| crystal | symmetry | case | expt. | theory | remark | calculated band gap [eV] |
|---|---|---|---|---|---|---|
| orthorhombic Ni2CuSrF8 | Cmmm | - | - | HSE | - | 4.54 |
| trigonal Ge2Si | P-3m1 | under biaxial strain of +1.5% in the (0001) plane | - | HSE | - | 0.88 |
| monoclinic Cu3TaTi2 | P2/m | keeping the Ti2TaAl3 lattice | - | HSE | - | 0.00 |
| monoclinic ThNa2GeS4 | P2/m | - | - | HSE | - | 2.20 |
| triclinic PdCuLi2Cl6 | P1 | - | - | HSE | - | 2.04 |
| orthorhombic MoB | Pnma | - | MoB (β, Cmcm): band gap 0 eV (metallic, no gap) | GGA-PBEsol | - | 0.00 |
| cubic PtZr3 | Pm-3n | - | - | LDA | - | 0.00 |
| NbWS4 | Amm2 | - | - | HSE06+D3(BJ) | doubtful | 0.00 |
| NiPt3H2 | P-3m1 | - | - | r²SCAN | - | 0.00 |
| orthorhombic CoSiSO2 | Pmc21 | 4 GPa | - | LDA | - | 0.00 |
| rhombohedral ZnGaInO4 | R3m | +1.5% shear deformation between [0001] and [11-20] | unstrained ZnGaInO4 (R-3m): band gap 3.27 eV (powder, optical gap) | GGA-PBEsol | - | 1.21 |
| triclinic ZrTlPS5 | P-1 | - | - | HSE | - | 2.42 |
| monoclinic PdTe5 | C2/m | under biaxial strain of -1% in the (001) plane | - | PBEsol+SOC | - | 0.00 |
| β-Sr2SiO4 | P21/c | - | - | GW (G0W0 from r²SCAN) | - | 7.50 |
| MgHg5Te6 | P3m1 | +1.5% uniaxial strain along [11-20], other dimensions held | - | M06-SX | - | 0.34 |
| monoclinic NiRh2Co5 | Cm | - | - | HSE12s | - | 0.00 |
| Gd7LuSi6O24 | R3 | - | - | HSE | - | 6.49 |
| orthorhombic PtCoMnHf | Pmmm | under biaxial strain of -1% in the (001) plane | - | r²SCAN-L | - | 0.00 |
| cubic RuMnHf2 | Fm-3m | keeping the Ta2MnRu lattice | - | GGA-PBEsol | - | 0.00 |
| MgScCu2 | Immm | - | - | HSE | - | 0.00 |
| FeCoGaGe | F-43m | - | - | HSE | - | 0.00 |
| monoclinic WYN3 | Pm | under biaxial strain of +1.2% in the (001) plane | - | B1WC | - | 2.04 |
| Hf4CoAg | P4/mmm | - | - | r²SCAN | - | 0.00 |
| monoclinic Hg2Cd4Se4TeS | Cm | - | - | revTPSS | doubtful: the gap is so narrow that the bands may be crossed or inverted | 0.05 |